DFT results

| Compound | Symmetry | System | Functional | Remark | Result | measured |
|---|---|---|---|---|---|---|
| Y2Ru2Al | Immm, #71 | - | r²SCAN | - | phonon contribution to the entropy (T = 50 K) 22.0 J/(mol K); phonon contribution to the entropy (T = 100 K) 67.5 J/(mol K); phonon contribution to the entropy (T = 200 K) 137.0 J/(mol K); phonon contribution to the entropy (T = 298 K) 183.5 J/(mol K); phonon contribution to the entropy (T = 600 K) 268.0 J/(mol K); phonon contribution to the entropy (T = 1000 K) 331.5 J/(mol K) | - |
| CaIn2Bi2 | Cmcm, #63 | - | r²SCAN+rVV10 | - | E above hull 77 meV atom⁻¹; cohesive energy of the solid 2.86 eV/atom; DOS at the Fermi level 0.42 per eV per atom; bare Sommerfeld coefficient 4.95 mJ/(mol K²); mass density 7.89 g/cm3; ΔHf (incl. SOC) -0.352 eV/atom | - |
| NbMoRh6 | P4/mmm | - | r²SCAN | - | E above hull 30 meV atom⁻¹; cohesive energy of the solid 5.98 eV/atom; DOS at the Fermi level 0.59 per eV per atom; bare Sommerfeld coefficient 11.12 mJ/(mol K²); mass density 11.75 g/cm3 | - |
| BaYbAgS3 | C2/m, #12 | - | r²SCAN | - | E above hull 0.0 meV atom⁻¹; cohesive energy of the solid 4.38 eV/atom; DOS at the Fermi level 0.75 per eV per atom; bare Sommerfeld coefficient 10.62 mJ/(mol K²); mass density 5.85 g/cm3; ΔHf (incl. SOC) -1.759 eV/atom | - |
| PdSe2 | P21/c | - | r²SCAN+rVV10 | - | Cv(50 K) 24.0 J/(mol K); Cv(100 K) 48.6 J/(mol K); Cv(200 K) 66.0 J/(mol K); Cv(298 K) 70.5 J/(mol K); Cv(600 K) 73.8 J/(mol K); Cv(1000 K) 74.4 J/(mol K) | - |
| δ1-MoN | - | sheared by +2.25% between the [1-100] and [11-20] axes | PBEsol+DMFT | - | electronic heat capacity coefficient 3.020 mJ/(mol K²) | - |
| Sr2Mg2GeSi | P4mm | - | r²SCAN | - | E above hull 0.0 meV atom⁻¹; cohesive energy of the solid 3.15 eV/atom; DOS at the Fermi level 0.03 per eV per atom; bare Sommerfeld coefficient 0.36 mJ/(mol K²); mass density 3.46 g/cm3 | - |
| BaPd2Ge2 | I4/mmm, #139 | - | r²SCAN | - | E above hull 29 meV atom⁻¹; cohesive energy of the solid 4.29 eV/atom; DOS at the Fermi level 0.55 per eV per atom; bare Sommerfeld coefficient 6.45 mJ/(mol K²); mass density 7.39 g/cm3 | - |
| 1T-NbS2 | P-3m1, #164 | -0.5% uniaxial deformation along [0001] | PBEsol+DMFT | - | electronic heat capacity coefficient 5.172 mJ/(mol K²) | NbS2 (P63/mmc): Sommerfeld coefficient 18.39 mJ/(mol K²) (below 10 K, from the heat capacity, on a polycrystal) |
| SrLaCoO4 | Cmcm | - | r²SCAN+U | - | Cv(50 K) 21.7 J/(mol K); Cv(100 K) 64.4 J/(mol K); Cv(200 K) 118.3 J/(mol K); Cv(298 K) 142.8 J/(mol K); Cv(600 K) 165.2 J/(mol K); Cv(1000 K) 170.8 J/(mol K) | - |
| Ta2TiGe3C6 | P3m1, #156 | - | PBEsol+DMFT | - | electronic heat capacity coefficient 12.77 mJ/(mol K²) | - |
| Ni3Zn2Al | P-3m1, #164 | - | r²SCAN | - | E above hull 11 meV atom⁻¹; cohesive energy of the solid 3.80 eV/atom; DOS at the Fermi level 0.54 per eV per atom; bare Sommerfeld coefficient 7.68 mJ/(mol K²); mass density 7.95 g/cm3 | - |
| Zr8C2N | C2/m, #12 | - | r²SCAN | - | E above hull 102 meV atom⁻¹; cohesive energy of the solid 6.65 eV/atom; DOS at the Fermi level 0.62 per eV per atom; bare Sommerfeld coefficient 15.9 mJ/(mol K²); mass density 6.35 g/cm3 | - |
| La2Mg6Ag3 | P-62m, #189 | - | r²SCAN | - | E above hull 100 meV atom⁻¹; cohesive energy of the solid 2.55 eV/atom; DOS at the Fermi level 0.84 per eV per atom; bare Sommerfeld coefficient 21.8 mJ/(mol K²); mass density 4.51 g/cm3 | - |
| Zr4GaC2P | P-6m2 | - | r²SCAN | - | E above hull 51 meV atom⁻¹; cohesive energy of the solid 6.55 eV/atom; DOS at the Fermi level 0.34 per eV per atom; bare Sommerfeld coefficient 6.48 mJ/(mol K²); mass density 6.19 g/cm3 | - |
| HfTi2N2 | Immm, #71 | - | PBEsol+DMFT | - | electronic heat capacity coefficient 5.770 mJ/(mol K²) | - |
| YHfAl | P4/nmm, #129 | - | r²SCAN | - | E above hull 75 meV atom⁻¹; cohesive energy of the solid 4.96 eV/atom; DOS at the Fermi level 0.84 per eV per atom; bare Sommerfeld coefficient 5.97 mJ/(mol K²); mass density 6.63 g/cm3; ΔHf (incl. SOC) -0.269 eV/atom | - |
| 6H-perovskite Ba3MgIr2O9 | - | - | r²SCAN | - | Cv(50 K) 66 J/(mol K); Cv(100 K) 148 J/(mol K); Cv(200 K) 253 J/(mol K); Cv(298 K) 304 J/(mol K); Cv(600 K) 354 J/(mol K); Cv(1000 K) 366 J/(mol K) | - |
| La6Al2O | Fm-3m, #225 | - | r²SCAN | - | E above hull 121 meV atom⁻¹; cohesive energy of the solid 4.54 eV/atom; DOS at the Fermi level 0.82 per eV per atom; bare Sommerfeld coefficient 17.46 mJ/(mol K²); mass density 5.80 g/cm3 | - |
| ZnNiSi2O6 | C2/c, #15 | - | harmonic phonons (r²SCAN+U, with PBEsol+U's Born charges) | - | high-to-low edge ratio of the lowest vibrational band gap in r2SCAN with a Hubbard U correction (1 if no gap exists) 1.04; zero-point energy (r2SCAN+U) 87.5 meV atom⁻¹; vibrational entropy at 298 K (r2SCAN+U) 158 J/(mol K); phonon heat capacity at 298 K in the harmonic approximation (r2SCAN+U) 166 J/(mol K) | - |
| Sc3CP | Cmcm, #63 | - | r²SCAN | - | E above hull 0.0 meV atom⁻¹; cohesive energy of the solid 5.67 eV/atom; DOS at the Fermi level 0.52 per eV per atom; bare Sommerfeld coefficient 6.15 mJ/(mol K²); mass density 3.55 g/cm3 | - |
| Mg2Pt5Ga | Pbam, #55 | - | r²SCAN | - | E above hull 0.0 meV atom⁻¹; cohesive energy of the solid 5.13 eV/atom; DOS at the Fermi level 0.38 per eV per atom; bare Sommerfeld coefficient 7.12 mJ/(mol K²); mass density 15.13 g/cm3; ΔHf (incl. SOC) -0.755 eV/atom | - |
| Co3Al4 | R-3m | (0001) surface, 6.4 Å film | PBEsol+DMFT | doubtful: the k-mesh, or the interpolation on it, may be too coarse | electronic heat capacity coefficient 13.440 mJ/(mol K²) | - |
| Mg5Pd6Pt | Immm, #71 | - | r²SCAN | - | E above hull 27 meV atom⁻¹; cohesive energy of the solid 3.90 eV/atom; DOS at the Fermi level 0.26 per eV per atom; bare Sommerfeld coefficient 7.4 mJ/(mol K²); mass density 8.54 g/cm3; ΔHf (incl. SOC) -0.660 eV/atom | - |
| Y6MgIn | P4/mmm | - | r²SCAN | - | E above hull 61 meV atom⁻¹; cohesive energy of the solid 3.76 eV/atom; DOS at the Fermi level 0.92 per eV per atom; bare Sommerfeld coefficient 17.44 mJ/(mol K²); mass density 4.67 g/cm3 | - |
| MoIr3 | Pm-3m, #221 | - | PBEsol+DMFT | - | electronic heat capacity coefficient 8.024 mJ/(mol K²) | - |
| Sc5MgSn3 | P63/mcm, #193 | - | r²SCAN | - | E above hull 60 meV atom⁻¹; cohesive energy of the solid 4.12 eV/atom; DOS at the Fermi level 0.60 per eV per atom; bare Sommerfeld coefficient 12.78 mJ/(mol K²); mass density 4.96 g/cm3; ΔHf (incl. SOC) -0.610 eV/atom | - |
| TiSn | P63/mmc, #194 | - | PBEsol+DMFT | - | electronic heat capacity coefficient 3.376 mJ/(mol K²) | - |
| RbMoTeO6 | P312 | (11-20) surface, 5.3 Å film | PBEsol+DMFT | - | electronic heat capacity coefficient 8.712 mJ/(mol K²) | - |
| La2Cu3AgGe4 | P-4m2, #115 | - | r²SCAN | - | E above hull 48 meV atom⁻¹; cohesive energy of the solid 4.32 eV/atom; DOS at the Fermi level 0.32 per eV per atom; bare Sommerfeld coefficient 7.6 mJ/(mol K²); mass density 7.64 g/cm3 | - |
| ZrRhPdGa | F-43m | - | r²SCAN | - | E above hull 80 meV atom⁻¹; cohesive energy of the solid 5.31 eV/atom; DOS at the Fermi level 0.66 per eV per atom; bare Sommerfeld coefficient 6.24 mJ/(mol K²); mass density 9.58 g/cm3 | - |
| Mn2GaB2 | Cmmm, #65 | - | PBEsol+DMFT | - | electronic heat capacity coefficient 18.475 mJ/(mol K²) | - |